r2SCAN meta-GGA predicts that Y2Ga3 [Fdd2] has a modulus of rigidity (G) of 46.8 GPa, a Young modulus of 117 GPa, a lateral contraction ratio ν of 0.25, a theoretical density of 6.01 g/cm^3, a B of 77.8 GPa and a universal anisotropy index (5G_V/GR + KV/KR − 6) of 0.05.
r2SCAN meta-GGA gives CeHf3O8 [#2] a modulus of rigidity (G) of 68 GPa and a Young modulus of 173 GPa.
r2SCAN meta-GGA gives Nb2VIr [Ama2] a modulus of rigidity (G) of 113 GPa, a Young modulus of 292 GPa, a lateral contraction ratio ν of 0.30, a theoretical density of 11.2 g/cm^3, a B of 237 GPa and a universal anisotropy index (5G_V/GR + KV/KR − 6) of 0.40.
r2SCAN meta-GGA gives fcc samarium a modulus of rigidity (G) of 18.8 GPa, a Young modulus of 48.0 GPa, a lateral contraction ratio ν of 0.28, a theoretical density of 7.39 g/cm^3, a B of 36.1 GPa and a universal anisotropy index (5G_V/GR + KV/KR − 6) of 1.4. As measured, Sm (R-3m) has a shear modulus of 19.5 GPa (CRC handbook value) and a bulk modulus of 36 GPa (298 K). As measured, Sm (α, R-3m) has a Poisson's ratio of 0.274 (298 K) and a density of 7.536 g/cm³ (293 K). As measured, Sm (α-Sm, R-3m) has a Young's modulus of 49.7 GPa.
r2SCAN meta-GGA gives Mn4O7 [#2] a modulus of rigidity (G) of 84 GPa and a Young modulus of 212 GPa.
r2SCAN meta-GGA gives Y3Ni2Rh2Si4 [#71] a modulus of rigidity (G) of 70.0 GPa, a Young modulus of 180 GPa, a lateral contraction ratio ν of 0.28, a theoretical density of 6.16 g/cm^3, a B of 137 GPa and a universal anisotropy index (5G_V/GR + KV/KR − 6) of 0.18.
r²SCAN+rVV10 gives Co4Ge3Sb6Se3 [#148] a modulus of rigidity (G) of 56 GPa and a Young modulus of 140 GPa.
r2SCAN meta-GGA gives NaCl-type yttrium monoselenide a modulus of rigidity (G) of 35.2 GPa, a Young modulus of 92.7 GPa, a lateral contraction ratio ν of 0.32, a theoretical density of 5.84 g/cm^3, a B of 84.7 GPa and a universal anisotropy index (5G_V/GR + KV/KR − 6) of 4.6. In the lab, it shows a bulk modulus of 82 GPa (powder, high-pressure energy-dispersive XRD).
r2SCAN meta-GGA predicts that La3Cu2Si4 [#12] has a modulus of rigidity (G) of 61.6 GPa, a Young modulus of 151 GPa, a lateral contraction ratio ν of 0.22, a theoretical density of 5.63 g/cm^3, a B of 90.3 GPa and a universal anisotropy index (5G_V/GR + KV/KR − 6) of 0.14.
r2SCAN meta-GGA gives VMnAs2 [#164] a modulus of rigidity (G) of 57.2 GPa, a Young modulus of 141 GPa, a lateral contraction ratio ν of 0.24, a theoretical density of 6.37 g/cm^3, a B of 89.5 GPa and a universal anisotropy index (5G_V/GR + KV/KR − 6) of 0.98.
r2SCAN meta-GGA predicts that Ba8RhIn2 [#12] has a modulus of rigidity (G) of 4.8 GPa, a Young modulus of 12.3 GPa, a lateral contraction ratio ν of 0.30, a theoretical density of 4.22 g/cm^3, a B of 9.5 GPa and a universal anisotropy index (5G_V/GR + KV/KR − 6) of 2.3.
r2SCAN meta-GGA gives YCoAg [#63] a modulus of rigidity (G) of 28.8 GPa, a Young modulus of 76.4 GPa, a lateral contraction ratio ν of 0.33, a theoretical density of 7.20 g/cm^3, a B of 71.6 GPa and a universal anisotropy index (5G_V/GR + KV/KR − 6) of 0.62.
r2SCAN meta-GGA gives NiSb2 [Pnnm] a modulus of rigidity (G) of 49 GPa and a Young modulus of 126 GPa.
r2SCAN meta-GGA gives SnNb3O6 [#193] a modulus of rigidity (G) of 58.0 GPa, a Young modulus of 151 GPa, a lateral contraction ratio ν of 0.30, a theoretical density of 5.79 g/cm^3, a B of 115 GPa and a universal anisotropy index (5G_V/GR + KV/KR − 6) of 5.7.
r²SCAN+U gives KMnH2BP2O9 [#14] a modulus of rigidity (G) of 24.3 GPa, a Young modulus of 63.3 GPa, a lateral contraction ratio ν of 0.30, a theoretical density of 2.79 g/cm^3, a B of 49.2 GPa and a universal anisotropy index (5G_V/GR + KV/KR − 6) of 0.89.
r2SCAN meta-GGA predicts that TiNiSi-type LaPdSn has a modulus of rigidity (G) of 28.9 GPa, a Young modulus of 77.3 GPa, a lateral contraction ratio ν of 0.34, a theoretical density of 8.20 g/cm^3, a B of 80.2 GPa and a universal anisotropy index (5G_V/GR + KV/KR − 6) of 0.40.